{"formula": "LaPdAs", "sg": "I41md", "xc": "hybrid DFT (HSE06)", "calculated band gap [eV]": 0.00}
{"formula": "InAlP₂", "sg": "I4̄2d", "case": "r²SCAN-relaxed geometry", "experiment": "In0.5Al0.5P (zincblende random alloy, F-43m): smallest direct gap 2.6 eV (film, low-temperature optical absorption)", "xc": "LC-ωPBE", "calculated band gap [eV]": 6.63}
{"formula": "LiBa₂PtO₆", "sg": "P4/mmm", "xc": "DFT (r2SCAN)", "calculated band gap [eV]": 0.00}
{"formula": "Cs₂YScO₄", "sg": "P3̄m1", "xc": "DFT (PBEsol)", "calculated band gap [eV]": 2.53}